DFT results

r2SCAN predicts that VPt<sub>6</sub>Sb (space group No. 123) has a calculated E<sub>g</sub> (with SOC) of 0.00 eV.

PBEsol predicts that Cs2Li2TiTe4 (space group C222) has a volume per atom of 35 A^3/atom.

r2SCAN+rVV10 with HSE06 band edges gives v<sub>P</sub> in Sb<sub>4</sub>(P<sub>2</sub>Se<sub>6</sub>)<sub>3</sub> (space group No. 14) (site multiplicity 4, Wyckoff letter e, coordinates 0.25 0.65 0.69) a PL FWHM (300 K, electron capture, initial charge 0) of 0.42 eV.

r2SCAN predicts that trinickel carbide (space group No. 182) has a Ni–C nearest-neighbor distance of 1.87 angstrom.

rVV10 predicts that CrRh<sub>5</sub> (space group No. 65) has a magnetization M of 0.1 μ_B/atom.

r2SCAN+rVV10 predicts that Y4SbAs2Se (space group P2/m) has a DOS(E<sub>F</sub>) of 0.22 per eV per atom.

r2SCAN+U shifted to the HSE06 gap predicts that Na<sub>2</sub>Ni(SO<sub>4</sub>)<sub>2</sub>·4H<sub>2</sub>O (space group No. 14) has a static index of refraction (electronic only) of 1.54, an ε<sub>inf</sub> of 2.37, a refractive index at 589 nm of 1.55, a birefringence Δn at long wavelengths of 0.012, a birefringence Δn at 589 nm of 0.012 and an Abbe number (ν<sub>d</sub>) of 79. In experiments on Na2Ni(SO4)2·4H2O (P21/c), the refractive index is 1.518 (at 589 nm, middle principal value).

r2SCAN predicts that CrPaSe<sub>4</sub> (space group No. 15) has an energy above the hull (EAH) of 44 meV atom⁻¹, an atomization energy per atom of 4.51 eV/atom, a crystal density of 7.07 g/cm3 and a DFT+SOC formation energy of -1.187 eV/atom.

r2SCAN+rVV10 gives Ca<sub>2</sub>CdBr<sub>6</sub> (space group No. 12) an electron affinity of the monolayer of 3.49 eV, an out-of-plane distance between a layer's outermost nuclei of 3.17 angstrom, a layer strain upon isolation from the bulk of 0.0 %, a basal spacing of the crystal of 6.30 angstrom and a shortest interatomic distance between layers of 3.91 angstrom.

HSE06 gives Na<sub>6</sub>VI<sub>8</sub> (space group No. 225) a calculated band gap of 4.0 eV.

r2SCAN predicts that RhPTe (space group No. 29) has an electric field gradient V<sub>zz</sub> at Rh of -4.17 ×10²¹ V/m², a η<sub>Q</sub>(Rh) of 0.30, an electric field gradient V<sub>zz</sub> at P of 8.12 ×10²¹ V/m², a η<sub>Q</sub>(P) of 0.13, an electric field gradient V<sub>zz</sub> at Te of 21.5 ×10²¹ V/m² and a η<sub>Q</sub>(Te) of 0.11.

r2SCAN predicts that RbTlGeO2S (space group P-1) has an electron density-of-states effective mass of 3.2 m₀, a N<sub>c</sub> at 300 K of 1.5e+20 cm^-3, an energy difference between the first and second conduction bands of 0.28 eV, a hole effective mass of 0.70 m₀, a density of states effective mass of holes of 3.0 m₀ and an effective density of states in the valence band at 300 K of 1.3e+20 cm^-3.

r2SCAN predicts that Sc<sub>2</sub>NiZn<sub>16</sub> (space group No. 160) has a number of 3d electrons per scandium atom in filled states of 2.3, a scandium 3d band centre (filled states only, Fermi level at zero) of -1.54 eV, a number of 3d electrons per nickel atom in filled states of 9.1, a nickel 3d band centre (filled states only, Fermi level at zero) of -1.52 eV, a number of 3d electrons per zinc atom in filled states of 10 and a zinc 3d band centre (filled states only, Fermi level at zero) of -7.78 eV.

HSE06 gives interfacial Bi_Si in the C49-TiSi<sub>2</sub>(010)/Si(001) contact (impurity sheet density 1.69×10¹⁴ cm⁻²) (remark: the contact is strongly strained; the reference site may not be converged; a lone dopant may differ; an idealized interface; the same calculation in r2SCAN failed its lab check) a transfer energy of the impurity from bulk Si to bulk C49-TiSi<sub>2</sub> of 1.67 eV.

HSE06 predicts that C<sub>P</sub> in Be<sub>2</sub>Si<sub>2</sub>AsP<sub>3</sub> (space group No. 5) (2b position, fractional coordinates 0, 0.23, 0.5) has a trap level E<sub>t</sub> − E<sub>v</sub> (0/-) of 0.06 eV and a trap depth E<sub>c</sub> − E<sub>t</sub> (0/-) of 1.62 eV.

r2SCAN predicts that UPd2Ge2 (space group I4/mmm) has a number of 6d electrons per uranium atom in filled states of 2.5, a uranium 6d band centre (filled states only, Fermi level at zero) of -2.80 eV, a number of 5f electrons per uranium atom in filled states of 2.9, a uranium 5f band centre (filled states only, Fermi level at zero) of -0.43 eV, a number of 4d electrons per palladium atom in filled states of 9.3 and a palladium 4d band centre (filled states only, Fermi level at zero) of -3.44 eV.

PBE0 predicts that C on Si's site next to interstitial F in alpha-quartz SiO2 (space group P3221) (remark: C_Si–F_i(0) can rearrange into a lower defect; C_Si–F_i can rearrange into a lower defect; F_i can rearrange into a lower defect) has a binding energy for C<sub>Si</sub><sup>0</sup> + F<sub>i</sub><sup>0</sup> → (C<sub>Si</sub>-F<sub>i</sub>)<sup>0</sup> (positive if bound) of 1.04 eV.

r2SCAN+rVV10, against HSE06's band edges gives Al<sub>i</sub> in Ca<sub>2</sub>Bi<sub>10</sub>O<sub>17</sub> (space group No. 1) a depth ΔE of the deepest defect level from the closer of E<sub>c</sub> and E<sub>v</sub> of 1.03 eV.

r2SCAN gives YCo<sub>2</sub>Zn<sub>10</sub> (space group No. 69) a plasma frequency of 4.14 eV, an RMS Fermi velocity of 5.42 ×10⁵ m/s, a product of electrical resistivity ρ and carrier mean free path λ of 17.0 ×10⁻¹⁶ Ω m², a minimum unscreened plasma frequency of 3.95 eV, a maximum plasma frequency of 4.34 eV and a figure of merit ρλ along the optimal transport axis of 15.7 ×10⁻¹⁶ Ω m².

r2SCAN predicts that TaCoRuIn (space group No. 216) has a calculated band gap of 0.0 eV.

r2SCAN gives La<sub>2</sub>AlSn (space group No. 38) a modulus of rigidity of 33.9 GPa, a tensile modulus of 84.5 GPa, a Poisson's ratio ν of 0.25, a crystal density of 5.65 g/cm3, a bulk modulus (K) of 55.2 GPa and a universal anisotropy index A^U of 0.58.

PET-MAD-S 1.6 (machine-learned potential) gives beta-molybdenum monoboride (space group No. 63) (-0.5% (100) biaxial strain) a volume per atom of 10 A^3/atom. As measured, unstrained MoB (I41/amd) has a volume of 10.23 Å³/atom (diffraction).

r2SCAN predicts that Fe<sub>5</sub>NiB<sub>2</sub> (space group No. 38) has a ΔH<sub>f</sub> of -0.1 eV/atom.

PBEsol predicts that Ag<sub>Au</sub><sup>0</sup> (next to 8 Ag and 4 Au) in Au<sub>3</sub>Ag<sub>2</sub> (space group No. 139) (25-atom cell, Ag-rich growth conditions) has a formation enthalpy of 0.0 eV.

r2SCAN+rVV10 gives ordered CdSe<sub>0.2</sub>S<sub>0.8</sub> (space group No. 160) a frequency of the highest phonon mode of 299 cm-1, a phonon band centre of 165 cm-1, a Debye characteristic temperature from the first moment of the phonon spectrum of 316 K, a largest gap in the vibrational density of states (VDOS) of 33 cm-1, a vibrational energy at 0 K of 30.6 meV atom⁻¹ and an isochoric specific heat capacity (298 K) of 0.303 J/(g K).

r2SCAN+rVV10 predicts that Cmcm V2B3(010) on Fm-3m Mg2Si(110) has a shortest distance across the interface of 2.12 angstrom and an interfacial dipole shift of 0.26 eV.

r2SCAN gives Sm<sub>3</sub>SbO<sub>3</sub> (space group No. 12) (remark: without LO-TO splitting) a highest-frequency Γ mode without LO–TO splitting of 527 cm-1.

r2SCAN gives NaTeO<sub>2</sub>Br (space group No. 11) an energy above the hull (EAH) of 74 meV atom⁻¹, an atomization energy per atom of 3.35 eV/atom, a crystal density of 4.35 g/cm3 and a DFT+SOC formation energy of -1.271 eV/atom.

r2SCAN predicts that Gd<sub>2</sub>IrO<sub>6</sub> (space group No. 19) (at a temperature of 600 K) has a lattice component of thermal conductivity (κ<sub>l</sub>) of 2.0 W/(m·K), a lattice thermal conductivity without isotope scattering of 2.0 W/(m·K), a lattice thermal conductivity at a grain size of 100 nm of 1.6 W/(m·K), a lattice contribution to the thermal diffusivity of 0.71 mm²/s, a heat capacity at constant volume (C<sub>v</sub>) of 2.88 MJ/(m³ K) and a heat-capacity-weighted mean anharmonic linewidth relative to frequency (%) of 3.9.

r2SCAN shifted to the HSE06 gap predicts that LiMgRhO4 (space group Imma) has a calculated energy difference ΔE (absorption onset minus band gap) of 0.18 eV, a photon energy hν at the 10 per micron onset of direct absorption of 2.56 eV, a direct-transition absorption coefficient α(589 nm) of 1.3 per μm and a theoretical maximum power conversion efficiency of a 0.5 μm thick solar cell from direct absorption of 18.2 %.

r2SCAN shifted to the HSE06 gap+SOC predicts that LaNiI (space group No. 164) has a static index of refraction (electronic only) of 4.91, an ε<sub>inf</sub> of 24.1, a refractive index at 589 nm of 2.45, a birefringence Δn at long wavelengths of 2.307, a birefringence Δn at 589 nm of 1.447 and a photon energy hν at the 1 per micron onset of direct absorption of 0.43 eV.

r2SCAN gives Ti<sub>3</sub>ZnIn<sub>2</sub> (space group No. 123) a number of 5p electrons per indium atom in filled states of 2.5 and an indium 5p band centre (filled states only, Fermi level at zero) of -3.29 eV.